First-principles data

At the r²SCAN level, SrMoO3(HAsO4)·H2O (#15) shows an elastic stiffness constant C44 of 19.6 GPa, an elastic stiffness constant C55 of 20.1 GPa, an elastic stiffness constant C66 of 4.8 GPa, an elastic stiffness constant C15 of 2.2 GPa, an elastic stiffness constant C25 of -8.4 GPa and an elastic stiffness constant C35 of -7.0 GPa.
At the r2SCAN + SOC level, Co5FeO12 (#12) shows a magnetic anisotropy constant K of 0.20 MJ/m³, a magnetic anisotropy energy (MAE) of 0.044 meV per magnetic atom and a spin part of the magnetisation of 0.19 T.
At the r²SCAN level, NbSnSb (#70) shows a Nb 4d partial density of states at the Fermi level per eV per Nb atom of 0.70, a Sn 5s partial density of states at the Fermi level per eV per Sn atom of 0.018, a Sn 5p partial density of states at the Fermi level per eV per Sn atom of 0.23, a Sb 5s partial density of states at the Fermi level per eV per Sb atom of 0.022 and a Sb 5p partial density of states at the Fermi level per eV per Sb atom of 0.11.
According to LDA, rock-salt ScS (Fm-3m) (compare: structure) has a DFT-LDA bandgap E_g of 0.00 eV. In the lab, it shows a band gap of 0 eV (metallic, no gap).
According to r2SCAN shifted to the HSE06 gap, KMoTeO6 (#163) has a theoretical absorption onset relative to the band gap of 0.30 eV, a threshold energy for direct absorption of 10 per micrometer of 2.16 eV, an α_direct at λ = 589 nm of 0.00 per μm and an ideal solar cell efficiency for a 0.5 μm thick absorber with direct absorption only of 16.4 %.
At the r²SCAN level, Ti5Si2Sb2 (#64) shows a D(E_F) with spin-orbit interaction of 0.63 per eV per atom.
At the PBEsol level, YBiO4 (#15) shows a θ_D^el of 391.9 K.
According to r2SCAN+rVV10, CuGa3As2Se2 (#115) has an elastic shear modulus of 38 GPa and a Young's modulus E of 98 GPa.
According to r2SCAN+U, Cu2Co(AsO4)2 (P-1) has an elastic stiffness constant C11 of 152 GPa, an elastic stiffness constant C12 of 58.2 GPa, an elastic stiffness constant C13 of 60.5 GPa, an elastic stiffness constant C22 of 103 GPa, an elastic stiffness constant C23 of 49.4 GPa and an elastic stiffness constant C33 of 172 GPa.
According to r2SCAN+rVV10, LaPtTe (#12) has a real relative permittivity (n² − k²) at 633 nm of 15 and an imaginary relative permittivity (2nk) at 633 nm of 13.
At the r²SCAN level, La2Cu2Zn15 (#166) shows a number of electrons in occupied 5d states per La atom of 3.3, a lanthanum 5d band centre (filled states only, Fermi level at zero) of -1.99 eV, a number of electrons in occupied 4f states per La atom of 0.2, a lanthanum 4f band centre (filled states only, Fermi level at zero) of -1.60 eV, a number of electrons in occupied 3d states per Cu atom of 9.8 and a copper 3d band centre (filled states only, Fermi level at zero) of -2.94 eV.
According to HSE06, anatase TiO2 (I41/amd) (-1.5% uniaxial strain along [100], other dimensions held) (remark: doubtful: two programs disagree under PBEsol) has an optical reflectance for 589 nm light of 14.93 % and a k at 193 nm of 1.201.